Computed values

At the r2SCAN+D3(BJ) level, ordered Hf0.5Zr0.5S0.75Se1.25 (P3m1) shows a lowest optical phonon at the zone centre (negative if imaginary) of 15.48 cm⁻¹.

At the r2SCAN+D3(BJ) level, rhombohedral bismuth telluride shows a lowest optical phonon at the zone centre (negative if imaginary) of 38.56 cm⁻¹, a mean lattice thermal conductivity at 300 K of 1.654 W/(m K), a lattice thermal conductivity across the c axis at 300 K of 2.176 W/(m K) and a mean lattice thermal conductivity at 300 K with a single isotope of each element of 1.663 W/(m K). Experimentally, it has a thermal conductivity of 1.5 W/(m K) (298 K, approximate) and a thermal conductivity of 2 W/(m K) (single crystal, 2.3e+19 carriers per cm³, in the basal plane, 300 K, n-type).

At the SevenNet-0 (machine-learned potential) level, N2SeZr2 (P63/mmc) (at 12 GPa) shows a lowest optical phonon at the zone centre (negative if imaginary) of 64.07 cm⁻¹.

At the r2SCAN meta-GGA level, MoSi2-type PdTi2 (I4/mmm) (+0.75% biaxial strain in the (110) plane) shows a lowest optical phonon at the zone centre (negative if imaginary) of 145.9 cm⁻¹.

According to r2SCAN meta-GGA, BiK2Na (P63/mmc) (-3% biaxial strain in the (0001) plane, other dimensions held) has a lowest optical phonon at the zone centre (negative if imaginary) of 33.05 cm⁻¹.

According to GGA-PBEsol, HfN4TaTi2 (I4/mmm) has a lowest optical phonon at the zone centre (negative if imaginary) of 137.5 cm⁻¹, a resistivity from phonons at 300 K (in the basal plane) of 23.83 μΩ cm, a resistivity from phonons at 300 K (along c) of 23.25 μΩ cm, an electron-phonon coupling constant λ of 1.159 and an electrons' mean free path at 300 K of 2.502 nm.

At the BLYP+U level, BeSe3Zn2 (Imm2) shows a lowest optical phonon at the zone centre (negative if imaginary) of 73.37 cm⁻¹, a mean electronic relative permittivity of 6.752 and a long-wavelength refractive index (mean over directions) of 2.599. Measurements on BeSe3Zn2 (alloy, F-43m) find a refractive index of 2.4187 (ellipsometry in the visible).

At the GGA-PBEsol level, TaIr4Al5 (P4/mmm) shows a lowest optical phonon at the zone centre (negative if imaginary) of 63.56 cm⁻¹.

According to GGA-PBEsol, In2O6TiZn (R3) (-3% uniaxial strain along [0001]) has a lowest optical phonon at the zone centre (negative if imaginary) of 113.5 cm⁻¹, a mean electronic relative permittivity of 5.535, a long-wavelength refractive index (mean over directions) of 2.353 and a birefringence (extraordinary less ordinary index) of -0.160.

At the r2SCAN+rVV10 level, Ge2Sb2Se5 (R3m) shows a lowest optical phonon at the zone centre (negative if imaginary) of 28.28 cm⁻¹.

According to r2SCAN meta-GGA, MoSi2-type AlAu2 (I4/mmm) (+1% biaxial strain in the (110) plane) has a lowest optical phonon at the zone centre (negative if imaginary) of 75.65 cm⁻¹.

According to PET-OMat-S+D3(BJ) (machine-learned potential), O2S2Sb4SeTe (Cm) (+2% uniaxial strain along [010]) has a lowest optical phonon at the zone centre (negative if imaginary) of 31.61 cm⁻¹.

At the PET-OMat-S (machine-learned potential) level, Ge6MoZr2 (C222) shows a lowest optical phonon at the zone centre (negative if imaginary) of 92.26 cm⁻¹.

At the PET-OMat-S (machine-learned potential) level, Sn2GeSi5 (P3m1) shows a lowest optical phonon at the zone centre (negative if imaginary) of 46.01 cm⁻¹, a mean lattice thermal conductivity at 300 K of 31.20 W/(m K), a lattice thermal conductivity across the c axis at 300 K of 36.31 W/(m K), a lattice thermal conductivity along the c axis at 300 K of 20.97 W/(m K) and a mean lattice thermal conductivity at 300 K with a single isotope of each element of 34.51 W/(m K).

At the HSE06 hybrid DFT level, CaF6K2Zn (Fm-3m) shows a lowest optical phonon at the zone centre (negative if imaginary) of -66.25 cm⁻¹.

At the r2SCAN meta-GGA level, Ga2S4Sb (I4/m) (+1.6% biaxial strain in the (001) plane) shows a lowest optical phonon at the zone centre (negative if imaginary) of -42.37 cm⁻¹.